Simulation summary

According to r2SCAN, Hf2Ni9Te (space group No. 123) has a DOS at the Fermi level (SOC included) of 0.38 per eV per atom.
At the HSEsol level, Cd31SiSe24S8 (space group Cm) shows a calculated bandgap energy of 0.8 eV.
At the r2SCAN+rVV10 level, a film of cubic YPt3(100) on fcc Cu(100) shows a work of separation W_sep of 3.99 J m-2, a closest atomic contact across the interface of 2.53 Å and a Φ(film) − Φ(substrate) of 0.767 eV.
At the r2SCAN level, Na2MgCrF7 (space group No. 74) shows a calculated bandgap energy of 3.6 eV.
At the B3PW91 level, cubic Rb2SiF6 (space group Fm-3m) shows a calculated lowest direct band-gap energy E_dir of 9.766 eV.
Measurements on GaS (P63/mmc) find a surface ionisation energy of 6.5 eV (ultraviolet photoemission in ultrahigh vacuum). At the r2SCAN+rVV10 level, the (20-1) face of GaS (space group No. 12) shows a surface ionization energy of 6.1 eV.
At the HSE06 level, K2OsO3 (space group No. 176) shows a calculated minimum direct band gap of 3.24 eV.
According to HISS, Cu2HgGeTeSSe2 (space group No. 1) (remark: doubtful) has a calculated bandgap energy of 1.1 eV.
According to r2SCAN+rVV10, amorphous SiYAlON (28.9 at.% Si, 8.4 at.% Y, 2.8 at.% Al, 29.9 at.% O and 29.9 at.% N) (remark: a learned potential made the glass) has an ion-clamped dielectric constant of 3.55 and an ε_static of 10.4.
At the r2SCAN+rVV10 level, In3IBrCl (space group No. 11) shows an energy above the ground-state hull of 14 meV atom⁻¹, a cohesive energy per atom of 2.77 eV per atom, a density of 5.02 g/cm³ and a heat of formation with spin-orbit effects included of -0.733 eV per atom.
At the r2SCAN+rVV10 level, Sn4OSe3 (space group No. 31) shows a me* of 0.59 m0.
According to r2SCAN, MgTiNi2Bi2 (space group No. 122) has a largest phonon frequency in the Brillouin zone of 259 1/cm, a highest zone-centre LO frequency of 258 1/cm, a mean vibrational frequency of 168 1/cm, a Debye characteristic temperature from the first moment of the phonon spectrum of 323 K, a width of the widest forbidden frequency range between phonon bands of 37 1/cm and a zero-point vibrational energy (ZPVE) of 31.3 meV atom⁻¹.
According to r2SCAN, CaSiN2 (space group No. 122) has an energy above the ground-state hull of 17 meV atom⁻¹, a cohesive energy per atom of 5.51 eV per atom and a density of 3.33 g/cm³.
At the r2SCAN+rVV10 level, a-B22.2Si19.7O29.1N29.1 (remark: a learned potential made the glass) shows a compressional wave velocity of 7.55 km/s and a shear wave velocity of 4.40 km/s.
At the HSE06 level, Na vacancy in Na14Cd2O9 (space group P-3) (site 2c at 0 0 0.25) (remark: further charges may be stable) shows an ε(0/-) − Ev of 0.76 eV and an Ec − ε(0/-) of 2.12 eV.
At the HSE06 level, PbAlPuO6 (space group P-31c) shows a calculated minimum direct band gap of 2.19 eV.